First-principles data

## MgZn₇O₈ (21-30) surface in No. 156, outermost layer ZnO (out of MgZnO₂), subsurface half a layer of Zn₂O₂, half a layer of Zn₂O₂, half a layer of Zn₂O₂ and MgZnO₂, from the bulk band edges
HSE06 results
surface ionization energy: 7.05 eV

## ZrSnO₄ (010) surface in No. 65
r2SCAN results
surface ionization energy: 7.68 eV

## ramsdellite TiO2 in Pnma, (001) surface, ending in O over O and Ti, from the bulk band edges
r2SCAN results
surface ionization energy: 7.84 eV
observed: TiO2 (P42/mnm): surface ionisation energy 7.36 eV (single crystal, (001) face, photoelectron spectroscopy)

## lithium orthogermanate (221) surface in No. 63, outermost layer half a layer of Li, subsurface Li, 2 O (out of LiO₂), Li (out of LiO₂), O, Li, GeO, half a layer of Li and GeO, from the bulk band edges
HSE06 results
surface ionization energy: 5.79 eV

## LuTa3O9 in P21/m, (10-1) surface, ending in 2 O over Lu and O, from the bulk band edges
r2SCAN results
surface ionization energy: 6.49 eV

## Ca₂GaRuO₆ (10-1) surface in No. 14, outermost layer 2 O, subsurface O, from the bulk band edges
r2SCAN results
surface ionization energy: 5.77 eV

## Sr3WO6 in P21/c, (010) surface, ending in O over O and SrO, from the bulk band edges
HSE06 results
surface ionization energy: 6.79 eV

## Cu₂MgSnTe₄ (110) surface in No. 82, outermost layer half a layer of Te, subsurface Te and CuSn, from the bulk band edges
r2SCAN+rVV10 results
surface ionization energy: 5.03 eV

## Mg₃IrO₆ (11-20) surface in No. 148, outermost layer O, subsurface 2 Mg, from the bulk band edges
HSE06 results
surface ionization energy: 6.91 eV

## sillimanite (Al₂SiO₅), (100) surface plane, outermost layer 2 O, subsurface AlSi, from the bulk band edges
r2SCAN results
surface ionization energy: 9.22 eV

## InAlN2 in Pna21, (100) surface
r2SCAN results
surface ionization energy: 5.38 eV

## kosmochlor (NaCrSi₂O₆), (110) surface plane, outermost layer O, subsurface CrO, from the bulk band edges
HSE06 results
surface ionization energy: 7.58 eV

## CaMgMnF₆ (10-11) surface in No. 163, outermost layer F, subsurface Mg (out of MgF) and F, from the bulk band edges
HSE06 results
surface ionization energy: 7.56 eV

## Mg₂SSe (010) surface in No. 59, film 10.6 angstroms in thickness
optB86b-vdW results
surface ionization energy: 5.20 eV

## Bi2SnTe4 in R-3m, (10-17) surface, ending in half a plane of Bi2SnTe2 over Te, from the bulk band edges
r2SCAN+rVV10 results
surface ionization energy: 4.78 eV

## SrCa(O₂)₂ (10-1) surface in No. 5, outermost layer 2 O, subsurface SrCa, from the bulk band edges
HSE06 results
surface ionization energy: 5.67 eV